Calculated properties

Q: What does rev-vdW-DF2 give for Cs$_2$BiGaBr$_6$ [C2/m]?
A: The formation energy from the elements is -1.2 eV per atom.

Task: estimate the r2SCAN result for LiYRuH$_6$ [F-43m].
Answer: mass per unit volume 4.21 g/cm³, decomposition energy ΔE$_d$ (compound minus competing phases) -116 meV per atom and energy of cohesion 3.51 eV per atom

Task: estimate the a constant relaxation time in r2SCAN with spin-orbit coupling result for RbPbSb [Imm2] (temperature: 600).
Answer: S (undoped, T = 600 K) 119 μV/K

Q: What does PBE0 give for Rb2Na3(N3)5 [P-1]?
A: The DFT-PBE0 energy gap E$_g$ is 5.89 eV.

Q: What does r2SCAN give for Ca$_2$NpN$_2$ [P6$_3$/mmc] (remark: the magnetic order is undecided)?
A: The maximum local magnetic moment is 2.95 μ_B, the μ$_{0M}$ is 0.42 T, the modulus of the electron spin polarization P(E$_F$) is 52 % and the E(lowest non-FM order) − E(FM) is 0.0 meV per magnetic atom.

Q: What does r2SCAN give for Sc$_2$RuPt [Fm-3m]?
A: The formation energy from the elements is -1.0 eV per atom.

Task: estimate the HSE06 result for ZnInAlSe4 [I-4].
Answer: theoretical E$_g$ 2.5 eV

Task: estimate the PET-OMat-S (machine-learned potential) result for rock-salt LaS ((001) biaxial strain, ε = -0.8%).
Answer: volume per atom 25 Å³ per atom
In experiments on unstrained LaS (Fm-3m), the volume is 24.24 Å³/atom (diffraction).

Task: estimate the r2SCAN result for AuVS2 [R3m].
Answer: elastic shear modulus 36 GPa and Young modulus 93 GPa

Q: What does r2SCAN give for Cs$_3$InO$_3$ [C2/m]?
A: The total magnetic moment per atom is 0.0 μ_B/atom.

Task: estimate the r2SCAN result for ilmenite TiSnO$_3$.
Answer: theoretical Kane energy at the minimum direct band gap 0.84 eV and theoretical absorption onset relative to the band gap 0.43 eV

Q: What does r2SCAN+rVV10 give for Na3MoCl6 [P63/mcm]?
A: The maximum local magnetic moment is 2.06 μ_B, the μ$_{0M}$ is 0.00 T and the E(lowest non-FM order) − E(FM) is -2 meV per magnetic atom.

Task: estimate the PET-OMAD-S (machine-learned potential) result for B1 ZrC (6 GPa).
Answer: volume per atom 12 Å³ per atom
When ZrC (Fm-3m) at ambient pressure is measured, the volume is 12.98 Å³/atom (298 K, diffraction).

Q: What does r2SCAN give for Nb$_2$AlC MAX phase?
A: The ab-plane electron-phonon resistivity at 300 K is 11.81 micro-ohm cm, the e-ph resistivity at 300 K (I ∥ c) is 59.93 micro-ohm cm, the electron-phonon mass enhancement parameter λ is 0.345 and the 300 K electron mean free path is 8.960 nm.
In the lab, Nb2AlC (P63/mmc) shows a resistivity of 29 μΩ cm (300 K) and a resistivity of 39 μΩ cm (211 MAX phase, 300 K).

Task: estimate the DD-r2SCANH with spin-orbit coupling result for Cs$_2$Nb$_3$ReO$_{12}$ [R3m].
Answer: E$_g$^dir − E$_g$ (DD-r2SCANH) 0.02 eV

Task: estimate the PET-MAD-S 1.6+D3(BJ) (machine-learned potential) result for Ba$_2$YNbO$_6$ [Fm-3m] (+1% equibiaxial strain in (111), other strain components zero).
Answer: lowest Γ-point phonon frequency excluding acoustic modes (imaginary reported as negative) -82.42 cm⁻¹

Task: estimate the r2SCAN result for MgMn$_4$O$_8$ [Cm].
Answer: maximum local magnetic moment 3.94 μ_B, μ$_{0M}$ 0.00 T and E(lowest non-FM order) − E(FM) -29 meV per magnetic atom

Q: What does the Bethe-Salpeter equation (on r2SCAN's bands, from HSE06's gap) give for Cs$_4$K$_2$(O$_2$)$_3$ [Immm] (gap: HSE06)?
A: The first bright exciton energy (based on the HSE06 gap) is 2.17 eV.

Q: What does r2SCAN give for Na$_2$Ba$_2$O [Fd-3m]?
A: The formation energy from the elements is -1.0 eV per atom.

Task: estimate the PBEsol result for rock-salt MgO (-1.5% equibiaxial strain in (001), other strain components zero).
Answer: E$_{strain}$ 5.355 meV per atom and mean in-plane normal stress in the tension-positive convention -6.314 GPa

Task: estimate the HSE06 result for CsSn$_2$Cl$_5$ [Ima2].
Answer: theoretical minimum direct energy gap 4.04 eV and theoretical E$_g$^SOC 3.88 eV

Q: What does PBEsol give for HgTe [F-43m] (remark: doubtful)?
A: The isotropically averaged linear thermal expansion coefficient (TEC) at 300 K is 5.639 ×10⁻⁶ K⁻¹.
In experiments on HgTe (F-43m), the linear thermal expansion coefficient is 4 10⁻⁶/K.

Task: estimate the HSE06 result for GeOF$_2$ [Cmcm].
Answer: theoretical minimum direct energy gap 5.67 eV

Q: What does r2SCAN+rVV10 give for La$_2$TiSeS$_4$ [Pnma]?
A: The mass per unit volume is 5.13 g/cm³ and the energy of cohesion is 5.65 eV per atom.